Simulation summary

CuO (cupric oxide) in P4_2/mmc, No. 131 | vdW-DF (remark: without LO-TO splitting) | highest zone-center phonon: 499 cm-1 [measured: CuO (monoclinic tenorite, C2/c): highest zone-centre phonon = 633.5 cm⁻¹ (powder, in situ Raman)]
K2BiF5 (potassium pentafluorobismuthate(III)) in Pnma, No. 62 | r2SCAN | highest phonon frequency: 442 cm-1 | highest longitudinal phonon frequency at gamma: 442 cm-1 | mean phonon frequency: 186 cm-1 | Debye temperature of the mean phonon frequency: 358 K | widest phonon gap: 0 cm-1 | zero point energy: 34.7 meV/atom
diamond (carbon), C self-interstitial | HSE06 | transition level above valence band (+1/0): 1.69 eV | transition level below conduction band (+1/0): 3.61 eV | transition level above valence band (0/-1): 3.53 eV | transition level below conduction band (0/-1): 1.77 eV
Ge3S4Se4Sn in P222, No. 16 | rVV10 | electron effective mass: 0.48 m_e
C10H11ClO2 in P-1, No. 2 | r2SCAN+rVV10 | hole mass (at 17° from [101]): 13 m_e | hole mass (at 20° from [1−1−1]): 27 m_e | hole mass (at 10° from [11−1]): 38 m_e
CaPd4Sb2 in P4_2/mnm, No. 136, 121Sb Mössbauer spectrum | r2SCAN | isomer shift against InSb (Sb): 1.46 mm/s | quadrupole coupling (Sb): -3.75 mm/s | field gradient Vzz (Sb): 8.56 ×10²¹ V/m² | field gradient's asymmetry (Sb): 0.94
GaPt3Si2 in P2_1/m, No. 11 | r2SCAN (remark: metallic, and in good metals electrons carry most of the heat) | bulk over shear modulus: 3.70 | longitudinal sound speed: 4.32 km/s | transverse sound speed: 1.92 km/s | mean sound speed: 2.17 km/s | Debye temperature: 260 K | minimum lattice thermal conductivity: 0.74 W/(m K)
AgHfO7Si2 in C2, No. 5 | HSE06 | electronic permittivity: 4.00 | refractive index: 2.00 | birefringence: 0.270 | reflectance below the gap: 0.111 | electronic polarisability: 16.0 Å³ per formula unit
Al5C3N in P6_3mc, No. 186, N 1s core level, reference: TiN, in space group 225 | r2SCAN | binding energy from the valence band top: 396.91 eV | binding energy shift: -0.26 eV | initial state part of the shift: -1.27 eV | screening part of the shift: 1.01 eV
Co4O8Sr in C2/m, No. 12 | r2SCAN+U | hole mass (along a): 2.0 m_e | hole mass (along b): 4.3 m_e
Ti2Se3Te in P-6m2, -2.4% uniaxial strain along [0001] | LDA | density of states within about 0.4 eV of the Fermi level: 0.677 states/eV per atom
CaFe4Sn6 in Fmm2, No. 42 | r2SCAN | plasma frequency: 1.62 eV | rms Fermi velocity: 2.02 ×10⁵ m/s | resistivity times mean free path: 41.3 ×10⁻¹⁶ Ω m² | lowest plasma frequency: 1.08 eV | highest plasma frequency: 2.06 eV | resistivity times mean free path along best axis: 26.5 ×10⁻¹⁶ Ω m²